Calculated properties

When GaAlO3 (space group Cm) is calculated with GGA-PBE, the theoretical min. direct gap is 3.310 eV. Measurements on GaAlO3 (alloy, R-3c) find a band gap of 6.45 eV (film, XPS energy-loss onset).

We ran r²SCAN on rock-salt lead selenide and found that its theoretical min. direct gap is 0.609 eV. Measurements on PbSe (Fm-3m) find a smallest direct gap of 0.29 eV (rocksalt, 300 K).

When the (010) surface of Al₂B₂N₃P (space group Cm) (thickness t = 5.4 Å) is calculated with r²SCAN, the theoretical min. direct gap is 2.277 eV.

We ran GW (G0W0 from LDA) on beta-strontium bromide and found that its theoretical min. direct gap is 6.604 eV.